Calculated properties

InAg6Al (P4/mmm) by WC → DOS near E<sub>F</sub> (about ±0.2 eV) 0.258 states/eV per atom
KCuPdS5 (P21/m) by HSE06 hybrid DFT → calculated band gap 1.98 eV
orthorhombic HgI<sub>2</sub> (Cmc2<sub>1</sub>), 2 GPa by PBEsol+D3(BJ) (remark: doubtful) → minimum optical phonon frequency ω<sub>min</sub> at the Γ point (imaginary modes negative) 28.99 cm-1
monoclinic K<sub>3</sub>HS<sub>2</sub>O<sub>8</sub> (C2/c) by r2SCAN meta-GGA → formation energy from the elements -1.86 eV atom⁻¹
FeB-type TiB by r2SCAN meta-GGA → phonon free energy at 50 K 80 meV/atom, phonon free energy at 100 K 79 meV/atom, phonon free energy at 200 K 75 meV/atom, phonon free energy at 298 K 64 meV/atom, phonon free energy at 600 K -2 meV/atom, phonon free energy at 1000 K -143 meV/atom
triclinic RbLi₂OsCl₈ (P-1) by r2SCAN+rVV10 → Os spin moment magnitude (with SOC) 1.50 μB
tetragonal Sr<sub>2</sub>CaAu<sub>4</sub>Zn<sub>3</sub> (P-4m2) by r2SCAN meta-GGA → EFG tensor eigenvalue V<sub>zz</sub> for Sr 2.05 ×10²¹ V/m², EFG asymmetry (Sr) 0.09, Sr quadrupolar coupling constant C<sub>Q</sub> (absolute value) 15.1 MHz, highest nuclear quadrupole resonance frequency of strontium 2.52 MHz, EFG tensor eigenvalue V<sub>zz</sub> for Ca 1.44 ×10²¹ V/m², EFG asymmetry (Ca) 0.00
triclinic C<sub>28</sub>H<sub>26</sub>Mn<sub>2</sub>N<sub>4</sub>O<sub>10</sub> (P-1) by r2SCAN+rVV10 → N 2p orbital occupancy per atom 3.3, normalized first moment of the occupied N 2p projected density of states about the VBM -5.45 eV, H 1s orbital occupancy per atom 0.6, normalized first moment of the occupied H 1s projected density of states about the VBM -6.98 eV, Mn 3d orbital occupancy per atom 5.2, normalized first moment of the occupied Mn 3d projected density of states about the VBM -1.98 eV
orthorhombic Y<sub>2</sub>ZrO<sub>5</sub> (Pnma), positive charge carriers (holes) by HSE06 + SOC → thermoelectric power at 900 K and a carrier density of 1e+18 cm⁻³ 752 uV/K, thermoelectric power at 900 K and a carrier density of 1e+19 cm⁻³ 554 uV/K, thermoelectric power at 900 K and a carrier density of 1e+20 cm⁻³ 358 uV/K, thermoelectric power at 900 K and a carrier density of 1e+21 cm⁻³ 178 uV/K
Ba2Zn(BO3)2 (R-3m) by HSE06 hybrid DFT → calculated band gap 5.66 eV
trigonal CsCaDyBr<sub>6</sub> (P-31c) by r2SCAN+rVV10 (remark: 4f levels left out) → formation energy relative to the convex hull 31 meV/atom, D<sub>calc</sub> 3.74 g/cm3
tetragonal K<sub>5</sub>CuPoO<sub>2</sub> (P4/mmm) by r2SCAN+rVV10 → EFG tensor eigenvalue V<sub>zz</sub> for Cu -9.80 ×10²¹ V/m², EFG asymmetry (Cu) 0.00, Cu quadrupolar coupling constant C<sub>Q</sub> (absolute value) 52.2 MHz, highest nuclear quadrupole resonance frequency of copper 26.1 MHz, EFG tensor eigenvalue V<sub>zz</sub> for Po 8.33 ×10²¹ V/m², EFG asymmetry (Po) 0.00
Au<sub>2</sub>Ga contact on F-terminated diamond (001) by r2SCAN with HSE06 band edges (remark: this method failed its lab check) → n-type Schottky barrier height 1.52 eV, p-type Schottky barrier height 3.77 eV
orthorhombic MgBe<sub>2</sub>Se<sub>3</sub> (Cmc2<sub>1</sub>) by r2SCAN meta-GGA → bulk modulus B 68 GPa
monoclinic K₂RuCl₂F₄ (C2/m) by r2SCAN meta-GGA → K 3p orbital occupancy per atom 6.0, normalized first moment of the occupied K 3p projected density of states about the VBM -12.21 eV, Ru 4d orbital occupancy per atom 5.8, normalized first moment of the occupied Ru 4d projected density of states about the VBM -3.76 eV, Cl 3p orbital occupancy per atom 5.5, normalized first moment of the occupied Cl 3p projected density of states about the VBM -2.74 eV
orthorhombic Ca<sub>2</sub>Pt<sub>5</sub>Ge<sub>3</sub> (Ibam) by r2SCAN meta-GGA → average Ca Bader charge 1.47 e, average Pt Bader charge -0.85 e, average Ge Bader charge 0.44 e
monoclinic SrMoO<sub>4</sub> (P2<sub>1</sub>/c), V<sub>O</sub> center, site 4e, (x, y, z) = (0.12, 0.65, 0.61), μ limit with the lowest defect E<sub>form</sub> by r2SCAN with HSE06 band edges → E<sub>form</sub> at the VBM (q = +2) -6.17 eV, E<sub>form</sub> at the VBM (q = +1) -2.21 eV, E<sub>form</sub> at the VBM (q = 0) 1.88 eV, E<sub>form</sub> at the VBM (q = -1) 7.15 eV, E<sub>form</sub> at the VBM (q = -2) 13.09 eV
CoSb<sub>3</sub> skutterudite by DFT-LDA → lattice parameter a 8.916 Å [observed: a = 9.039 Å (skutterudite, 298 K)]
trigonal Mg<sub>4</sub>Zn<sub>4</sub>S<sub>5</sub>Se<sub>3</sub> (P3m1), V<sub>Zn</sub><sup>0</sup> center (site 1 of 4), 48-atom supercell, elemental reference states by MACE-MPA-0+D3(BJ) (machine-learned potential) → E<sub>f</sub> 4.00 eV
rhombohedral ordered In<sub>0.75</sub>Al<sub>0.25</sub>P (R3m) by GW (G₀W₀@r2SCAN) → calculated lowest direct bandgap 1.837 eV [observed: In0.75Al0.25P (alloy, P63mc): band gap 2.05 eV (nanostructure, 300 K, cathodoluminescence)]
orthorhombic CsMgScTe<sub>3</sub> (Cmcm) by r2SCAN+rVV10 → Mg quadrupolar coupling constant C<sub>Q</sub> (absolute value) 3.24 MHz, highest nuclear quadrupole resonance frequency of magnesium 0.956 MHz, EFG tensor eigenvalue V<sub>zz</sub> for Sc 1.90 ×10²¹ V/m², EFG asymmetry (Sc) 0.05, Sc quadrupolar coupling constant C<sub>Q</sub> (absolute value) 10.1 MHz, highest nuclear quadrupole resonance frequency of scandium 2.17 MHz
a-Zn-Si-In-Ga-O (cation ratio Zn:Si:In:Ga = 56:24:12:8) by r2SCAN meta-GGA (remark: a learned potential made the glass) → low-frequency dielectric constant 10.768
monoclinic La<sub>2</sub>AlSi (P2<sub>1</sub>/m) by r2SCAN meta-GGA → volume 27.8 Å³/atom
tetragonal RbNaPa<sub>2</sub>S<sub>5</sub> (I4/mcm) by HSE06 hybrid DFT → calculated band gap 0.78 eV